Computed values

According to DFT (r2SCAN), orthorhombic YIrSn2 (#63) has a permittivity at 633 nm (ε1) of 2.4 and a permittivity at 633 nm (ε2) of 21. According to PET-OMat-S (machine-learned potential), LiHfIrGe (F-43m) has a volume of 15 Å³ per atom. At the DFT (r2SCAN) level, tetragonal RbMgP (#129) shows a density of 2.92 g/cm³, an energy above competing phases of -115 meV/atom and a cohesive energy of 2.74 eV/atom. At the HSE06+D3 level, orthorhombic BiCdO2I (#62) shows a formation energy of -1.0 eV per atom. At the DFT (r2SCAN) level, orthorhombic TaMoAuAl5 (#25) shows a volume of 16 Å³ per atom. At the DFT (r2SCAN) level, tetragonal SrNbO2N (#132) shows a r2SCAN gap without the coupling of 0.57 eV. Measurements on SrNbO2N (alloy, I4/mcm) find a band gap of 1.9 eV (optical absorption edge). According to DFT (r2SCAN), Nb4CuSi (P4/mcc) has a plasma frequency of 3.10 eV, a rms Fermi velocity of 2.64 ×10⁵ m/s, a resistivity times mean free path of 14.7 ×10⁻¹⁶ Ω m², a lowest plasma frequency of 2.55 eV, a highest plasma frequency of 3.98 eV and a resistivity times mean free path along best axis of 9.24 ×10⁻¹⁶ Ω m². At the DFT (r2SCAN) level, trigonal BaZnO2 (01-12) (#152) shows a surface ionization energy of 4.5 eV. At the r²SCAN+U level, orthorhombic La2Mo2O7 (#58) shows an energy above hull of 67 meV/atom and a density of 6.56 g/cm³. At the r²SCAN+D3 level, klockmannite CuSe shows a lattice constant a of 3.961 Å and a lattice constant c of 17.209 Å. In experiments on it, a = 3.94, c = 17.26 Å (hexagonal). At the DFT (r2SCAN) level, Hf0.64Sr0.36O1.64 glass (remark: a learned potential made the glass) shows a static dielectric constant of 15.847. According to DFT (r2SCAN), rhombohedral Cs2LiAg3F12 (#148) has an energy above hull of 0.0 meV/atom, a cohesive energy of 3.16 eV/atom and a density of 4.59 g/cm³.